hybrid DFT (HSE06) predicts that Tl2HfBr4F2 (C2/m, no. 12) has a calculated energy gap of 4.17 eV.

r2SCAN+rVV10 gives RbBe2NpCl8 (R-3, no. 148) a calculated energy gap of 1.94 eV.

hybrid DFT (HSE06) predicts that orthorhombic lead chromate has a calculated energy gap of 2.92 eV. Experimentally, PbCrO4 (P21/c) has a band gap of 2.3 eV.

hybrid DFT (HSE06) predicts that KPb2MnBr8 (P2/m) has a calculated energy gap of 0.00 eV.

revM06 predicts that GaAl3P2As2 (Amm2, no. 38) (at 4 GPa) has a calculated energy gap of 3.18 eV.

hybrid DFT (HSE06) gives KNpS3 (Pm-3m, no. 221) a calculated energy gap of 0.00 eV.

hybrid DFT (HSE06) predicts that Sr2Ca2Bi2Se (I4/mmm, no. 139) (at 2 GPa) has a calculated energy gap of 1.05 eV.

hybrid DFT (HSE06) gives Hf3Pd3Sb4 (I-43d, no. 220) a calculated energy gap of 0.97 eV.

DD-RSH-CAM with spin-orbit coupling gives α-tin selenide (on the r2SCAN+rVV10 structure) a calculated energy gap of 0.94 eV. Experiment gives SnSe (Pnma) a band gap of 0.86 eV (α).

hybrid DFT (HSE06) predicts that SrPd(PO4)2 (C2/c, no. 15) has a calculated energy gap of 2.60 eV.

hybrid DFT (HSE06) gives MgIr3(SO4)6 (R3) a calculated energy gap of 0.59 eV.

hybrid DFT (HSE06) gives 4H-silicon carbide a calculated energy gap of 3.14 eV. In experiments on it, the band gap is 3.25 eV (4H, 298 K).

hybrid DFT (HSE06) predicts that KYNb3Cl13 (P3, no. 143) has a calculated energy gap of 1.82 eV.

hybrid DFT (HSE06) predicts that the (11-20) surface of Na3LaCl6 (R-3) (14.0 Å film) has a calculated energy gap of 5.78 eV.

DFT (r2SCAN) predicts that InAlPAs (Pmm2) (+0.75% uniaxial strain along [001]) has a calculated energy gap of 1.32 eV.

DFT (r2SCAN) predicts that La2Pt6SnB (R-3m) has a calculated energy gap of 0.00 eV.

hybrid DFT (HSE06) predicts that CrV2O6 (C2, no. 5) has a calculated energy gap of 2.63 eV.

hybrid DFT (HSE06) predicts that VMoO2 (Pc, no. 7) has a calculated energy gap of 0.00 eV.

hybrid DFT (HSE06) gives Sr4Mn3O8Cl2 (I4/mmm, no. 139) a calculated energy gap of 1.52 eV.

hybrid DFT (HSE06) gives Cs2Cu2HfSe4 (C222) a calculated energy gap of 2.69 eV.

optB86b-vdW predicts that B20 manganese monosilicide (P213, no. 198) (+1.5% biaxial strain in the (001) plane) has a calculated energy gap of 0.00 eV. When unstrained MnSi (P213) is measured, the band gap is 0 eV (a metal, no gap).

DD-RSH-CAM predicts that CuMgZnAlTe4 (I-4, no. 82) has a calculated energy gap of 2.68 eV.

TPSS predicts that TiTaNb2 (F-43m) (on the lattice of TiTaW2) has a calculated energy gap of 0.00 eV.

hybrid DFT (HSE06) gives NdBiO3 (R3c, no. 161) (remark: 4f levels left out) a calculated energy gap of 4.41 eV.

hybrid DFT (HSE06) gives Na2CeMgTe4 (P2/m) a calculated energy gap of 1.27 eV.

HISS gives V2CuGa (P21/m, no. 11) a calculated energy gap of 0.00 eV.

hybrid DFT (HSE06) predicts that Ba4RhRe2O12 (R3m, no. 160) has a calculated energy gap of 0.73 eV.

PBEsol+SOC predicts that HfTiGa2 (P4/mmm, no. 123) has a calculated energy gap of 0.00 eV.

r2SCANh gives Ga16Ge8TeS7 (I-4, no. 82) a calculated energy gap of 1.47 eV.

WC predicts that CaAuZn3(100) surface (I4mm, no. 107) (6.1 Å film) has a calculated energy gap of 0.00 eV.

DFT (r2SCAN) predicts that Cd3ZnO4 (Cmmm, no. 65) has a calculated energy gap of 0.07 eV. When Cd3ZnO4 (alloy, Fm-3m) is measured, the optical gap is 2.8 eV.

r2SCAN+U gives CuMgMn3O8 (C2/m, no. 12) a calculated energy gap of 1.09 eV.